compound; symmetry; case; functional; result; observed
orthorhombic O3TiY; -; -; r2SCAN+U; "maximum local moment m_max 0.68 μ_B; Js 0.20 T; energy change from FM to the most stable non-FM ordering 2 meV per magnetic atom"; ordered moment = 0.753 μB (for Ti, 2 K, neutron powder diffraction), saturation moment per atom = 0.168 μB (orthorhombic GdFeO3-type perovskite, single crystal, 5 K, SQUID magnetometry)
NbNiP8; P-31c; -; PBEsol; cell volume per atom 14.8 Å³ per atom; -
ClI5Zr3; #11; -; r2SCAN+rVV10; "mass density 5.65 g/cm³; energy relative to the most stable decomposition products 39 meV per atom; atomization energy per atom 4.12 eV/atom"; -
RbS8W4; #2; wavelength: 633, thickness: 10; r2SCAN+rVV10; "color coordinate a* -3; CIE 1976 colour parameter b* -3; C*ab 4; solar-weighted absorptance of a planar surface 73 %; visible light transmittance of a film 10 nm thick 67 %; width of the hyperbolic energy window 0.31 eV"; -
AsCeNOs; #129; -; r2SCAN; theoretical Eg 0.00 eV; -
B2CNi2Y; #139; -; LDA; D(E) averaged from about 0.2 eV below to about 0.2 eV above EF 0.451 states/eV per atom; -
AlB2-type B2Y; -; (0001) plane strained biaxially by -3.6%, remaining dimensions unchanged; WC; theoretical Eg 0.00 eV; unstrained B2Y (P6/mmm): band gap = 0 eV (metallic, no gap)
MgO7S2; #2; -; r2SCAN+rVV10; heat of formation -1.83 eV/atom; -